Calculated properties

r2SCAN meta-GGA run on Ag3O4 (P2_1/c, no. 14) finished: average Bader charge of Ag = 1.14 e, average Bader charge of O = -0.86 e
r2SCAN meta-GGA run on AlBe4Pt (F-43m, no. 216) finished: cell volume per atom = 9.9 Å³/atom
r²SCAN with HSE06 band edges run on antiperovskite BiMg3N, N-site C, in the growth that favours it most finished: formation energy for EF in the middle of the band gap = 0.78 eV
r²SCAN+rVV10 run on Br9Fr3Sn2 (P-3m1, no. 164) finished: imaginary dielectric function ε2 (interband only) at 3 eV = 0.50, imaginary dielectric function ε2 (interband only) at 5 eV = 1.3
r2SCAN meta-GGA run on zinc-blende SZn, migration of the La interstitial, q=+3 (remark: this method missed its lab check) finished: energy barrier for migration in three dimensions = 0.90 eV
r²SCAN + SOC run on MnRu5V6 (Immm, no. 71) finished: net spin magnetization = 0.27 T
r²SCAN+rVV10 run on AuKS (Cmcm, no. 63) finished: electron effective mass along c = 0.24 m_e, electron effective mass along [100] = 0.80 m_e, electron effective mass me* along the b direction = 0.90 m_e
r²SCAN+rVV10 run on BaCa3Pd (I4mm, no. 107) finished: intraband plasma frequency = 2.38 eV, root-mean-square Fermi velocity = 3.44 ×10⁵ m/s, product of resistivity and mean free path = 31.6 ×10⁻¹⁶ Ω m², lowest Drude plasma frequency = 2.07 eV, Drude plasma energy (maximum over directions) = 2.51 eV, ρ0λ along the best axis = 28.5 ×10⁻¹⁶ Ω m²
r²SCAN+rVV10 run on BiRh3Te2 (Cmcm, no. 63) finished: magnetic moment = 0.00 μ_B/atom
r2SCAN meta-GGA run on MgS3Sc2 (P-3m1, no. 164) finished: Sc–S nearest-neighbor distance = 2.54 angstrom, Mg–S nearest-neighbor distance = 2.60 angstrom
r²SCAN+rVV10 run on Pt(111) (Fm-3m) on an YCuS2(100) (Pnma) substrate (remark: this method failed a lab check: work of separation) finished: ideal work of separation = 1.80 J m⁻²
r²SCAN+SOC run on AuCaP2Pd (I-4m2, no. 119) finished: cell volume per atom = 17.7 Å³/atom
r2SCAN meta-GGA run on Cu5V2O10 (P21/c), (10-1) surface, ending in O over O, O, Cu, CuO and O, from the bulk band edges finished: surface IP = 6.68 eV
r²SCAN+U run on BaF6FeLi (P312, no. 149) finished: Curie–Weiss θ = -1.3 K
r²SCAN+U run on Ca2Ni3O8 (C2/m), at 600 K finished: 50% thermal conductivity accumulation frequency = 90 cm-1, 90% thermal conductivity accumulation frequency = 241 cm-1
optB88-vdW run on ω-Ti, +0.75% uniaxial strain along [0001] finished: cell volume per atom = 16.9 Å³/atom; vs observed: unstrained Ti (P63/mmc): volume = 17.64 Å³/atom (diffraction)
r²SCAN+U run on LuVO3 (Pnma) finished: magnetic moment = 0.40 μ_B/atom
HSE06 hybrid DFT run on KLu2OP2Rb (I4mm, no. 107) finished: theoretical min. direct gap = 1.026 eV
MACE-MPA-0 (machine-learned potential) run on Co2FeNi4 (R3m, no. 160) finished: G_VRH = 94.14 GPa, VRH Young's modulus = 243.7 GPa, stiffness matrix element C11 = 347.3 GPa, stiffness matrix element C12 = 134.0 GPa, stiffness matrix element C13 = 108.2 GPa, stiffness matrix element C33 = 382.1 GPa
HISS run on AlCV2 MAX phase (P6_3/mmc, no. 194), -1.5% biaxial strain in the (10-10) plane, other dimensions held finished: mean density of states in a window of roughly ±0.2 eV centred on EF = 0.378 states/eV per atom, E(ε) − E(0) = 7.971 meV/atom, average in-plane stress (tensile positive) = -8.054 GPa
r²SCAN+rVV10 with the gap of HSE06, with independent particles run on In2O5Te (P-1, no. 2) finished: film k at 193 nm = 1.02, film refractive index at 193 nm = 2.28
r2SCAN meta-GGA run on FeLaSi2 (Cmcm, no. 63) finished: number of 3p electrons per silicon atom in filled states = 2.9, occupied Si 3p band center relative to the Fermi level = -3.37 eV
SevenNet-l3i5 (machine-learned potential) run on AsGe2La4 (I-42d, no. 122), As-site Si, 1 in 4 finished: energy of substitution = 1.78 eV
r²SCAN+rVV10 and r²SCAN run on 1T-PtS2 (P-3m1) finished: position of the strongest Raman peak = 305 cm-1, percent area of the most intense Raman band = 63, absolute Raman scattering efficiency of the strongest line = 93000 ×10⁻⁹ per cm per sr, total Raman efficiency S_tot = 150000 ×10⁻⁹ per cm per sr, mean ε∞ = 14.92
r²SCAN + SOC run on LaP3Sr3 (P2_13, no. 198) finished: thermoelectric power of the undoped crystal at 900 K = 422 μV K⁻¹
r²SCAN+rVV10 run on FPtSe2 (P-1, no. 2), at 600 K finished: cutoff frequency for 50% of the phonon heat transport in 100 nm grains = 49 cm-1, cutoff frequency for 90% of the phonon heat transport in 100 nm grains = 123 cm-1
r2SCAN meta-GGA run on C2Co2La3N3 (I4/mmm, no. 139) finished: unscreened Drude plasma energy = 3.29 eV, smallest principal Drude plasma energy ħω_p = 2.11 eV, lowest bulk plasmon energy = 13.59 eV, total solar absorptance of an opaque surface = 61 %, daylight transmittance of a 10 nm film = 38 %, energy width ΔE of the hyperbolic window = 0.00 eV
optB86b-vdW run on Se3Tl2 (P2_1/c, no. 14) finished: cell volume per atom = 29.6 Å³/atom
r²SCAN+rVV10 run on Ba2Bi4NiRh (Amm2, no. 38) finished: number of 6s electrons per bismuth atom in filled states = 1.8, occupied Bi 6s band center relative to the Fermi level = -11.03 eV, number of 6p electrons per bismuth atom in filled states = 3.7, occupied Bi 6p band center relative to the Fermi level = -2.76 eV
r2SCAN meta-GGA run on CoGa8Gd2 (P4/mmm, no. 123) finished: compression modulus = 84 GPa
HSE06 hybrid DFT run on AgBr6K2Mn (P2_1/c, no. 14) finished: theoretical Eg (one spin channel) = 4.37 eV
r²SCAN+rVV10 run on AgCl8Cu2Pu (P-1, no. 2) finished: cell volume per atom = 24.4 Å³/atom